## BaCa2Br6 in P-31m
DFT-PBE results
volume: 37.9 Å³/atom

## rhombohedral BaTiO3 in R3m
DFT (LDA) results
volume: 12.4 Å³/atom
expt.: volume 12.84 Å³/atom (diffraction)

## cubic Laves phase HfZn2
PET-OMat-S (machine-learned potential) results
volume: 16.5 Å³/atom
expt.: volume 16.34 Å³/atom (diffraction)

## RbAuTe in Pmma
DFT-r2SCAN results
volume: 37.1 Å³/atom
expt.: volume 36.20 Å³/atom (diffraction)

## zircon-type thulium vanadate
DFT-r2SCAN results
volume: 12.8 Å³/atom
expt.: volume 12.66 Å³/atom (diffraction)

## NaBi(IO3)4 in Cc
r2SCAN+rVV10 results
volume: 15.3 Å³/atom
expt.: volume 15.65 Å³/atom (273 K, diffraction)

## Sc3CuN in R-3c
r2SCAN+rVV10 results
volume: 16.1 Å³/atom

## TaRuGe in P4/nmm
DFT-r2SCAN results
volume: 15.9 Å³/atom

## beta-lithium antimonide
DFT-r2SCAN results
volume: 17.5 Å³/atom
expt.: volume 17.64 Å³/atom (diffraction)

## RbKO in R-3m
rev-vdW-DF2 results
volume: 26.2 Å³/atom

## MgZn2O3 in Cm, +2% (001) biaxial strain
DFT-PBE results
volume: 12.6 Å³/atom

## Sc2AlC2 in I4/mmm
DFT-r2SCAN results
volume: 13.8 Å³/atom

## Cs7Ni2Cl11 in C2/m
r2SCAN+U results
volume: 32.9 Å³/atom

## La2YIn in P4/mmm
DFT-r2SCAN results
volume: 31.3 Å³/atom

## Sr2MnTiO6 in P4/mmm
r2SCAN+U results
volume: 11.5 Å³/atom

## rock-salt strontium sulfide in Fm-3m, +1.5% (111) biaxial strain
DFT-PBEsol results
volume: 27.0 Å³/atom
expt.: unstrained SrS (Fm-3m): volume 27.14 Å³/atom (diffraction)

## KThBe2As3 in I4mm
DFT-PBE results
volume: 21.6 Å³/atom

## ilmenite-type MgMnO3
r2SCAN+U results
volume: 9.7 Å³/atom

## RbF2 in I4/mmm
r2SCAN+rVV10 results
volume: 19.1 Å³/atom

## face-centered cubic aluminum, +1.6% (111) biaxial strain
DFT-PBEsol results
volume: 16.5 Å³/atom
expt.: unstrained Al (Fm-3m): volume 16.60 Å³/atom (diffraction)

## RuAl2 in Fddd
DFT-r2SCAN results
volume: 13.7 Å³/atom

## ordered Hf0.5Ti0.5O2 in I-4m2
MACE-MPA-0 (machine-learned potential) results
volume: 13.0 Å³/atom

## rock-salt BaSe in Fm-3m, +2% biaxial strain in the (001) plane
SevenNet-0+D3(BJ) (machine-learned potential) results
volume: 36.8 Å³/atom
expt.: unstrained BaSe (Fm-3m): volume 35.94 Å³/atom (diffraction)

## CsAlTe2 in I4/mcm
DFT-r2SCAN results
volume: 38.0 Å³/atom